{"formula": "ZrBe13 (NaZn13 type (D2_3), Fm-3c, Z = 8)", "source": "experimental", "cell volume V [Å³]": 1015}
{"formula": "FeH6C6S2N2Cl2 (C2/c, 76 atoms per cell, diffraction)", "source": "experimental", "cell volume V [Å³]": 985.6}
{"formula": "LaFeO3 (orthorhombic perovskite, Pnma, 20 atoms per cell, 300 K, Pbnm setting, powder XRD)", "source": "experimental", "cell volume V [Å³]": 242.5}
{"formula": "Cs2AgBr2I (Pnma, 24 atoms per cell, X-ray diffraction)", "source": "experimental", "cell volume V [Å³]": 969.4}
{"formula": "HoH3O3 (P63/m, 14 atoms per cell, diffraction)", "source": "experimental", "cell volume V [Å³]": 120.8}
{"formula": "Eu3In2P4 (Pnnm, 18 atoms per cell, 90 K, diffraction)", "source": "experimental", "cell volume V [Å³]": 460.6}
{"formula": "C7H6O4S2 (P-1, Z = 2, 100 K, diffraction)", "source": "experimental", "cell volume V [Å³]": 434.5}
{"formula": "Be13Th (D2_3, Fm-3c, Z = 8)", "source": "experimental", "cell volume V [Å³]": 1131}
{"formula": "PH8C5SNO3 (P21/c, 76 atoms per cell, 180 K, diffraction)", "source": "experimental", "cell volume V [Å³]": 795.6}
{"formula": "RbIO3 (Pm-3m, 5 atoms per cell, diffraction)", "source": "experimental", "cell volume V [Å³]": 92.35}
{"formula": "Ba3LaRu2O9 (P63/mmc, 30 atoms per cell, powder, 11 K, time-of-flight neutron Rietveld)", "source": "experimental", "cell volume V [Å³]": 459.7}
{"formula": "Yb2Sn2O7 (Fd-3m, 88 atoms per cell, experimental value quoted from Denisova et al.)", "source": "experimental", "cell volume V [Å³]": 1095}
{"formula": "LaPtSi (I41md, Z = 4, powder XRD)", "source": "experimental", "cell volume V [Å³]": 261.7}
{"formula": "Pd2Al3 (hexagonal, P-3m1, Z = 1, X-ray diffraction)", "source": "experimental", "cell volume V [Å³]": 79.52}
{"formula": "Se (P3121, 3 atoms per cell, diffraction)", "source": "experimental", "cell volume V [Å³]": 78.3}
{"formula": "Na2Mg(CO3)2 (R-3, hexagonal axes, Z = 3, 298 K, synchrotron powder XRD)", "source": "experimental", "cell volume V [Å³]": 346.1}
{"formula": "C2S2N2Cl (Pbca, 56 atoms per cell, 293 K, diffraction)", "source": "experimental", "cell volume V [Å³]": 975.4}
{"formula": "Li2PtH6 (Fm-3m, 36 atoms per cell, 295 K, powder X-ray diffraction)", "source": "experimental", "cell volume V [Å³]": 310}
{"formula": "Nb2SnC (P63/mmc, 8 atoms per cell)", "source": "experimental", "cell volume V [Å³]": 122.4}
{"formula": "YFe2Si2 (ThCr2Si2 type, I4/mmm, 10 atoms per cell)", "source": "experimental", "cell volume V [Å³]": 151.5}
{"formula": "InAs (F-43m, Z = 4, diffraction)", "source": "experimental", "cell volume V [Å³]": 222.3}
{"formula": "ZnTe (hexagonal high-temperature form, P63mc, 4 atoms per cell, high-temperature form, above 430 C)", "source": "experimental", "cell volume V [Å³]": 114.1}
{"formula": "Fe3N (P6322, 8 atoms per cell)", "source": "experimental", "cell volume V [Å³]": 83.71}
{"formula": "RbZn2BCl2O3 (R32, hexagonal axes, 27 atoms per cell, single crystal, 293 K, single-crystal X-ray diffraction)", "source": "experimental", "cell volume V [Å³]": 580.2}
{"formula": "Ba3Ta2CdO9 (P-3m1, Z = 1, powder XRD)", "source": "experimental", "cell volume V [Å³]": 216.2}
{"formula": "K2SO4 (Pnma, Z = 4, powder XRD)", "source": "experimental", "cell volume V [Å³]": 434.7}
{"formula": "MoSe2 (hexagonal, P63/mmc, Z = 2)", "source": "experimental", "cell volume V [Å³]": 120}
{"formula": "As2O3 (P21/c, 20 atoms per cell, diffraction)", "source": "experimental", "cell volume V [Å³]": 308.1}
{"formula": "Mg3B7ClO13 (F-43c, Z = 8, diffraction)", "source": "experimental", "cell volume V [Å³]": 1772}
{"formula": "TlInP2Se6 (P-1, Z = 2, 175 K, diffraction)", "source": "experimental", "cell volume V [Å³]": 521.2}
{"formula": "KLaTiO4 (P4/nmm, 14 atoms per cell, 298 K, X-ray powder diffraction)", "source": "experimental", "cell volume V [Å³]": 198.8}
{"formula": "CeRu4P12 (Im-3, Z = 2, polycrystal, X-ray diffraction)", "source": "experimental", "cell volume V [Å³]": 520.1}